{"compound": "LaPtP", "space_group": "P-6m2", "method": "r2SCAN", "V/N [A^3/atom]": 21.2}
{"compound": "AgBiP2S6", "space_group": "P-1", "method": "r²SCANh", "V/N [A^3/atom]": 23.1, "lab value": "volume = 21.67 Å³/atom (293 K, diffraction)"}
{"compound": "LaAu2Ge2", "space_group": "I4/mmm", "method": "revPBE", "V/N [A^3/atom]": 21.9}
{"compound": "BaMgIn3", "space_group": "I-4m2", "method": "r²SCAN+D3(BJ)-ATM+SOC", "V/N [A^3/atom]": 29.0}
{"compound": "YSnOSe2", "space_group": "P4/nmm", "method": "r²SCAN+rVV10", "V/N [A^3/atom]": 22.2}
{"compound": "Ca2RuIn", "space_group": "C2/m", "method": "r2SCAN", "V/N [A^3/atom]": 28.6}
{"compound": "Cr2CoB2", "space_group": "Immm", "method": "MACE-MPA-0 (machine-learned potential)", "V/N [A^3/atom]": 8.7}
{"compound": "chromium tetraphosphide (CrP4)", "space_group": "C2/c", "method": "B3LYP", "V/N [A^3/atom]": 16.6}